Simulation summary

Na2K2OI2 (I4/mmm) by r2SCAN => conduction-band effective mass 0.34 m₀
KBa2NPo (Cmcm) by r2SCAN+rVV10 => volume per atom 33.5 A^3/atom
ZnSiO3 (Cmme), compare: mixture by RPBE => V_RPBE 14.74 A^3/atom, formation energy computed using the RPBE functional -2.105 eV per atom; vs measured: ZnSiO3 (C2/c): volume 11.05 Å³/atom (diffraction); ZnSiO3 (orthorhombic, Pbca): formation enthalpy -1232 kJ/mol, or -2.554 eV/atom
(NH4)2CsCr(O2)4 (I-42m) by r2SCAN => exchange splitting of the conduction band minimum 0.01 eV